First-principles data

r2SCAN+rVV10 run on EuCa₂SbBr₃ (P4/mmm, tetragonal) finished: volume = 33 Å³ per atom
GGA-PBEsol run on Sn₄SiCGe₄ (P1, triclinic), (001) in-plane biaxial strain of -0.5% finished: volume = 24 Å³ per atom
HSE06 hybrid DFT run on cesium dichloroiodide (R3̄m, rhombohedral) finished: volume = 38 Å³ per atom [measured: volume = 35.27 Å³/atom (diffraction)]
rev-vdW-DF2 run on GaBa₂Se₄ (P2₁/c, monoclinic) finished: volume = 31 Å³ per atom
GGA-PBEsol run on Hf₃Cd₂O₈ (C2/m, monoclinic) finished: volume = 14 Å³ per atom
optB88-vdW run on Bi₂SnIn (P4̄m2, tetragonal) finished: volume = 32 Å³ per atom
r2SCAN meta-GGA run on ZnTe (P63mc), -1% biaxial strain in the (0001) plane finished: volume = 28 Å³ per atom [measured: unstrained ZnTe (F-43m): volume = 28.08 Å³/atom (diffraction)]
r2SCAN+rVV10 run on Y₈Ge₃Te₄Se (R3̄m, rhombohedral) finished: volume = 27 Å³ per atom
GAM run on Mo₂Ta₅ (R3̄m, rhombohedral) finished: volume = 17 Å³ per atom
r2SCAN+rVV10 run on Mn₄CN (P4₁22, tetragonal) finished: volume = 11 Å³ per atom
r2SCAN+rVV10 run on Sn₃O₅Te (P2/m, monoclinic) finished: volume = 16 Å³ per atom
r2SCAN meta-GGA run on GdLi₃Sb₂ (P3̄m1, trigonal) finished: volume = 22 Å³ per atom
r2SCAN meta-GGA run on Ag₂MgBa (R3m, rhombohedral) finished: volume = 29 Å³ per atom
MS2 run on calcite-type vanadium borate finished: volume = 9 Å³ per atom [measured: volume = 8.64 Å³/atom (diffraction)]
r2SCAN meta-GGA run on Ru₃TmB₂ (P6/mmm, hexagonal) finished: volume = 13 Å³ per atom [measured: volume = 12.97 Å³/atom (diffraction)]
r2SCAN+rVV10 run on Cs₃OBr (P6₃/mmc, hexagonal) finished: volume = 36 Å³ per atom